Calculated properties

1. YCoAl₂ [Cmcm, no. 63], (010) face, Y-terminated, with 2 Al beneath: r²SCAN specific surface energy 1.27 J/m^2
2. InP/In0.625Al0.375As0.1875P0.8125 on InP(001): HSE06 + SOC barrier height for electrons going from InP to In₀.₆₂₅Al₀.₃₇₅As₀.₁₈₇₅P₀.₈₁₂₅ 0.411 eV, barrier height for holes going from InP to In₀.₆₂₅Al₀.₃₇₅As₀.₁₈₇₅P₀.₈₁₂₅ -0.007 eV, theoretical Eg(InP) 1.384 eV, theoretical Eg(In₀.₆₂₅Al₀.₃₇₅As₀.₁₈₇₅P₀.₈₁₂₅) 1.788 eV
3. LiInNpCl₆ [P-31c, no. 163]: r²SCAN+U V/N 30.3 Å³/atom
4. Ba4NiSbO8 [Cmmm]: r²SCAN+U magnitude of ms(Ni) with SOC 1.22 Bohr magnetons
5. La₂WCrC₃ [Cm, no. 8]: r²SCAN principal EFG component Vzz at the W site -46.6 ×10²¹ V/m², tungsten electric field gradient (EFG) asymmetry parameter 0.19, principal EFG component Vzz at the Cr site -7.26 ×10²¹ V/m², chromium electric field gradient (EFG) asymmetry parameter 0.36, absolute value of the nuclear quadrupole coupling constant of chromium 26.3 MHz, highest nuclear quadrupole resonance frequency of chromium 13.5 MHz
6. CsNi₂S₃ [P-3m1, no. 164]: r²SCAN n-type DOS effective mass 3.7 mₑ, effective conduction band density of states (300 K) 1.8e+20 per cm³, energy distance from the lowest conduction band to the next 0.54 eV, effective mass of holes 17 mₑ, hole density-of-states effective mass 24 mₑ, 300 K effective density of valence-band states NV 3e+21 per cm³
7. HfCoAs [Pnma], holes: r²SCAN + SOC (remark: The undoped crystal's own electrons and holes change the coefficient by 10 μV/K or more up to 10²¹ per cm³ at 300 K, up to 10²¹ at 600 K and up to 10²¹ at 900 K, and the second set's often at heavier doping and lower temperature too. Those values, of which some even have their sign reversed, hang on the overlap, and on giving electrons and holes the same relaxation time. r2SCAN can close a real gap. HSE06 gives these bands no gap) thermoelectric power at 300 K and a carrier density of 1e+18 cm⁻³ -33 uV/K, thermoelectric power at 300 K and a carrier density of 1e+19 cm⁻³ -31 uV/K, thermoelectric power at 300 K and a carrier density of 1e+20 cm⁻³ -8 uV/K, thermoelectric power at 300 K and a carrier density of 1e+21 cm⁻³ 73 uV/K
8. Tl₃AsSe₃ [R3m, no. 160], +0.75% uniaxial deformation along [1-100]: PET-OMAD-S (machine-learned potential) V/N 27.9 Å³/atom; vs experiment: unstrained Tl3AsSe3 (R3m): volume 28.50 Å³/atom (diffraction)